DFT results

formula, symmetry, system, functional, average volume per atom [Å³/atom], measured
orthorhombic V3Pd5, "Cmmm, No. 65", -, r²SCAN, 15, -
tetragonal SrCaSb, "I4/mmm, No. 139", -, r²SCAN, 35, -
tetragonal Y3Rh2Ag, "P4/mmm, No. 123", +0.75% biaxial strain parallel to (001), PET-OMAD-S (machine-learned potential), 21, -
tetragonal CaLaLiIn, "P4/nmm, No. 129", -, r²SCAN, 30, -
tetragonal AgTeSe, "I4mm, No. 107", -, r²SCAN+rVV10, 24, -
rhombohedral In4AlN2Sb3, "R3m, No. 160", -, DFT-LDA, 24, -
monoclinic ZnSb2O6 (zinc antimonate), "C2/m, No. 12", under 5 GPa, HSE, 12, ZnSb2O6 (P42/mnm) at ambient pressure: volume 11.19 Å³/atom (diffraction)
tetragonal PdNi2Ga, "P4/mmm, No. 123", +0.8% biaxial strain parallel to (110), r²SCAN, 12, -
triclinic Na2Ni2ZrS4, "P-1, No. 2", -, r²SCAN, 18, -
tetragonal Mn2ZrS4, "P4122, No. 91", -, r²SCAN+rVV10, 21, -
HfSn3O5, P21/c, -, r²SCAN+rVV10, 16, -
tetragonal Li4NpO5, "I4/m, No. 87", -, r²SCAN+rVV10, 10, -
hexagonal V2GaGe, "P63/mmc, No. 194", -, DFT-LDA, 15, -
orthorhombic TiMo2Al, "Ama2, No. 40", -, PET-MAD-S 1.6 (machine-learned potential), 15, -
zircon-type thulium vanadate, -, -, r²SCAN, 13, volume 12.66 Å³/atom (diffraction)
monoclinic Cd5GeCl12, "C2/m, No. 12", -, r²SCAN+rVV10, 25, -